Computed values

Formula & Symmetry & System & Functional & Remark & Result & experiment \\
\hline
NS$_{3}$Y$_{4}$ & I4/mmm & - & r2SCAN & - & (ρλ)_max (worst transport axis) 23.6 ×10⁻¹⁶ Ω m² & - \\
MgGeP$_{2}$ (101) with an AgGaS$_{2}$ (101) overlayer, coincidence cell 2 & - & - & r2SCAN+rVV10 with HSE06 band edges & this method missed its lab check & valence-band edge of AgGaS$_{2}$ above that of MgGeP$_{2}$ -0.47 eV & - \\
AlScZr & P4/nmm & - & r2SCAN & - & electron-phonon resistivity at 300 K 44.3 μΩ cm & - \\
HfO$_{2}$ (010) (Pbca) with an orthorhombic BiVO$_{4}$ (010) overlayer & - & - & r2SCAN+rVV10 with HSE06 band edges & - & valence-band edge of BiVO$_{4}$ above that of HfO$_{2}$ 0.393 eV; conduction-band edge of BiVO$_{4}$ above that of HfO$_{2}$ -2.07 eV & - \\
AgAs$_{2}$La & Pbcm & (010) slab, La termination above La and 2 As & r2SCAN & - & work function φ 3.02 eV & - \\
LiBO2 & C2/c & - & MACE-MPA-0+D3(BJ) (machine-learned potential) & - & cell volume per atom 9.7 A^3/atom & LiBO2 (P21/c): volume = 9.26 Å³/atom (diffraction) \\
rhombohedral AgO$_{3}$Ta & R3c & - & r2SCAN, corrected for spin-orbit coupling & - & E$_{form}$ -2.23 eV/atom & - \\
P$_{2}$Pd$_{2}$U & P-3m1 & - & r2SCAN & - & shortest Pd–P distance 2.41 angstrom; shortest U–P distance 2.82 angstrom & - \\
TaS$_{2}$ (0001)/Ca$_{2}$V$_{2}$O$_{7}$ (001) stack & - & - & r2SCAN+rVV10 & - & minimum interfacial distance 2.74 angstrom; interface dipole Δ -0.0825 eV & - \\
Be2AgRb3F8 & P-3m1, trigonal & - & HSE06 & - & theoretical band-gap energy 5.89 eV & - \\
tetragonal O$_{4}$PTb & - & nitrogen replacing oxygen (N$_\text{O}$) & HSE06 & 4f levels left out & (1+/0) donor level above the valence band 1.38 eV; (1+/0) donor level below the conduction band 6.50 eV; (0/1-) acceptor level above the valence band 2.82 eV; (0/1-) acceptor level below the conduction band 5.06 eV & - \\
Nb$_{2}$C (100)/Na$_{2}$PtO$_{2}$ (011) interface & - & - & r2SCAN+rVV10 with HSE06 band edges & this method failed a lab check: a barrier's change between two metals on one substrate & E$_{c}$ − E$_{F}$ at the interface 0.931 eV; E$_{F}$ − E$_{v}$ at the interface 2.26 eV & - \\
CsAuSnSe3 & C2/m & - & r2SCAN+rVV10 & - & theoretical band-gap energy 1.34 eV & - \\
Ba2CuZn & R3m & - & r2SCAN & - & density of electronic states g(E) within roughly 0.2 eV on either side of the Fermi level 0.863 states/eV per atom; avg. Fermi velocity v$_{F}$ 3.746 10⁵ m/s & - \\
π-BGdO$_{3}$ & C2/c & - & r2SCAN & - & Gd rms displacement from equilibrium along a, ⟨u_a²⟩^(1/2), at 298 K 0.061 angstrom; rms displacement of Gd along the b axis at 298 K 0.062 angstrom; rms thermal displacement of Gd atoms parallel to c at 298 K 0.059 angstrom; B rms displacement from equilibrium along a, ⟨u_a²⟩^(1/2), at 298 K 0.065 angstrom; rms displacement of B along the b axis at 298 K 0.065 angstrom; rms thermal displacement of B atoms parallel to c at 298 K 0.061 angstrom & - \\
F$_{7}$SiY & P2$_{1}$ & 300 K & r2SCAN & - & median mean free path Λ of thermal energy carriers 8.0 nm; median group speed of heat-conducting phonon modes 3.0 km s⁻¹; median τ$_{ph}$ (heat carriers) 2.8 ps & - \\
CaNb$_{2}$O$_{4}$ (100)/SrF$_{2}$ (110) stack & - & - & r2SCAN+rVV10 & - & minimum interfacial distance 2.23 angstrom & - \\
MnPd$_{15}$Sn$_{4}$ & P4/mmm & - & r2SCAN & - & electric field gradient V$_{zz}$ at Mn -0.01 ×10²¹ V/m² & - \\
CoO$_{6}$Rh$_{2}$Ti & R3 & - & HSE06 & - & ε$_{inf}$ 7.02; n 2.65; optical birefringence 0.002; reflectance R (hν < E$_{g}$) 0.204; α$_{e}$ 16.6 Å³ per formula unit & - \\
Ba$_{2}$Pd$_{2}$Sn & Fdd2 & - & r2SCAN & - & elastic stiffness C11 45.5 GPa; elastic stiffness C12 39.9 GPa; elastic stiffness C13 30.5 GPa; elastic stiffness C22 76.5 GPa; elastic stiffness C23 35.7 GPa; elastic stiffness C33 70.6 GPa & - \\
AlCsSSe & Ama2 & - & r2SCAN & - & theoretical density 3.080 g/cm³; nearest-neighbor distance averaged over all atoms 2.630 angstrom; unit cell dimension a 5.950 angstrom; cell length b 12.79 angstrom; c lattice constant 7.674 angstrom; mean S–neighbor distance (2 nearest neighbors) 2.256 angstrom & - \\
Ba2Ag4Ga3Sn & P-4m2 & - & r2SCAN & - & interband ε$_{2}$ at 0.5 eV 77; interband ε$_{2}$ at 0.75 eV 47; interband ε$_{2}$ at 1 eV 31; interband ε$_{2}$ at 1.25 eV 28; interband ε$_{2}$ at 1.5 eV 26; interband ε$_{2}$ at 2 eV 15 & - \\
Hg$_{3}$Mg$_{5}$S$_{7}$Se & P3m1 & - & PBEsol & - & orientationally averaged effective hole mass (harmonic average) 0.346 m_e & - \\
AgO$_{2}$Pt & P2/m & - & r2SCAN & - & cell volume per atom 13.6 A^3/atom & - \\